At the DFT-r2SCAN level, FeSi2 in No. 63 shows a maximum on-site magnetic moment of 0.86 μB, a volume magnetization μ0M of 0.00 T, a magnitude of the spin polarisation P at the Fermi energy of 0.0 % and an energy gain of the FM state over the most stable alternative spin configuration of -19 meV per magnetic atom. According to DFT-r2SCAN, ordered Ge0.75Si0.25 in No. 115 has a formation energy of 0.01 eV per atom. At the DFT-r2SCAN level, ScTaSn in No. 139 shows a V/N of 21.5 Å³/atom. According to DFT-PBEsol, InGa2P3 in No. 119 (on the lattice of InAl2P3) has an avg. NN distance rNN of 2.402 Å and an average nearest-neighbor distance at the 4-coordinate Ga site of 2.381 Å. According to DFT-r2SCAN, MgZrN2 in No. 141 has a largest principal effective mass of holes of 0.92 m₀, a splitting between the top two valence bands at the VBM of 0.00 eV, a smallest splitting between the lowest and next conduction bands near the conduction band minimum of 1.84 eV, a minimum energy spacing between the highest and second-highest valence bands near the band edge of 0.00 eV, an energy separation between the CBM and the opposite-spin conduction band edge of 0.00 eV and an energy separation between the VBM and the opposite-spin valence band edge of 0.00 eV. According to DFT-r2SCAN, NH5VSe2O7 in P21/m has a maximum on-site magnetic moment of 0.70 μB, a volume magnetization μ0M of 0.00 T and an energy gain of the FM state over the most stable alternative spin configuration of -3 meV per magnetic atom. At the r2SCAN+rVV10 level, U3NbSb5 in No. 193 shows a theoretical density of 10.35 g/cc, an atomisation energy per atom of 4.88 eV per atom and a DOS(EF) of 0.69 per eV per atom. At the r2SCAN, with a core hole level, SrCu2Si2 in No. 139 (element: Cu) shows a mean EB(Cu 2p3/2) with the core hole included of 933.25 eV and a largest Cu 2p3/2 core-level shift between any two sites of 0.00 eV. At the DFT-PBEsol level, wurtzite GaN (-3% uniaxial strain along [0001], other dimensions held) shows an avg. NN distance rNN of 1.924 Å, a minimum first-shell distance around N of 1.924 Å and a longest N bond length in the first coordination shell of 1.930 Å. At the PBEsol+DMFT at 600 K, paramagnetic level, LaMnO(BO3) in Pnma (double counting: following, kelvin: 600) shows a DMFT band gap in the paramagnetic phase of 3.7 eV, a largest long-time local moment (z component, paramagnetic DMFT) of 4.8 μB and a largest unscreened (instantaneous) local moment along one axis within DMFT of 4.85 μB. According to DFT-r2SCAN, LaPd2In in No. 194 has a formation energy of -0.85 eV per atom. According to DFT-r2SCAN, Zr3B4 in No. 71 has a bulk elastic modulus of 197 GPa. According to r2SCAN, Ge, doped with 10^20.29 cm⁻³ Ga, grown at 850 °C with 10^−1.5 bar of hydrogen, annealed at 650 °C has a log₁₀ of the free-hole density nh in cm⁻³ of 20.29, an acceptor energy level of 0.00847 eV and a log₁₀ solid solubility (cm⁻³) of 20.91. According to DFT-r2SCAN, Ti4TaN5 in No. 187 has a magnetic moment of 0.00 μ_B/atom. According to SevenNet-l3i5 (machine-learned potential), CaCP2 in R-3m (remark: doubtful: it relaxed to a cell whose proportions differ from the given one's by over 8%) has a min. optical phonon freq. at Γ (imag. as negative) of 122.9 cm^-1. Experiment gives unstrained CaC2 (I4/mmm) a highest zone-centre phonon of 1860 cm⁻¹ (powder). According to DFT-r2SCAN, CaC2 in I4/mmm (+1.6% biaxial strain in the (100) plane) (remark: without LO-TO splitting) has a highest phonon wavenumber at q = 0 (without LO–TO splitting) of 1895 cm^-1. According to DFT-PBEsol, Heusler YPd2Bi (compare: mixture) has a V0 (PBEsol) of 19.93 Å³/atom and a PBEsol formation energy of -0.759 eV per atom. According to DFT-r2SCAN, ZnBe2N2 in No. 137 has a V/N of 8.4 Å³/atom. At the DFT-r2SCAN level, LiNi3Ga2O8 in R-3m shows a theoretical density of 5.65 g/cc and an atomisation energy per atom of 4.71 eV per atom. At the DFT-PBE level, Mg2La in No. 227 shows a mean density of states in a window of roughly ±0.2 eV centred on EF of 0.909 states/eV per atom. At the DFT-HSE06 level, PbAlF5 in No. 12 shows a computed VBM–CBM gap of 6.72 eV. At the DFT-r2SCAN level, Si2BON3 in No. 11 shows a magnetic moment of 0.00 μ_B/atom. At the the study of a defect (r2SCAN+rVV10, against HSE06's band edges, with one trapped carrier's self-interaction removed) level, H in an interstitial position in InCl3 in No. 167 shows a ΔHf of the defect at EF = E_VBM + Eg/2 in its most favorable growth limit of 0.32 eV. According to DFT-PBEsol, wurtzite MgS has a min. optical phonon freq. at Γ (imag. as negative) of 85.29 cm^-1, an average lattice thermal conductivity at 300 K of 29.27 W m⁻¹ K⁻¹, a phonon thermal conductivity κph in the plane normal to c at 300 K of 28.81 W m⁻¹ K⁻¹, a c-axis phonon thermal conductivity κph at T = 300 K of 30.18 W m⁻¹ K⁻¹ and an orientation-averaged phonon thermal conductivity at 300 K for isotopically pure material of 30.57 W m⁻¹ K⁻¹. When Nd2O3 (P-3m1) is measured, the bulk modulus is 142 GPa (XRD under pressure). According to DFT-r2SCAN, Nd2O3 in No. 164 has a bulk elastic modulus of 135 GPa. According to DFT-PBE, Zr2Pt2InSb in No. 122 has a V/N of 22.0 Å³/atom. According to SCAN, MgHg3S4 in Amm2 has a harmonic mean of the directional hole effective masses of 0.156 m₀. According to r2SCANh, Ba3Fe2RhO9 in No. 166 has an energy gain of the FM state over the most stable alternative spin configuration of 2 meV per magnetic atom. When TiCu (P4/nmm) is measured, the volume is 14.22 Å³/atom (diffraction). At the DFT-PBEsol level, B11 TiCu shows a V/N of 13.8 Å³/atom. At the anisotropic Eliashberg theory in PBEsol level, Sc2TaWC4 in No. 166 shows a Tc (aniso. Eliashberg) of 9.2 K. Measurements on LaZnPO (P4/nmm) find a band gap of 1.5 eV (approximate). According to G0W0@r2SCAN, LaZnPO in No. 156 has a minimum over k of Ec(k) − Ev(k) in r2SCAN-based G0W0 of 2.55 eV and a ΔEg (direct minus fundamental, G0W0 from r²SCAN) of 0.26 eV. According to DD-r2SCANH with spin-orbit coupling, BaSb2O6 in No. 162 has a smallest vertical gap relative to the band gap Eg, both from DD-r2SCANH of 0.07 eV.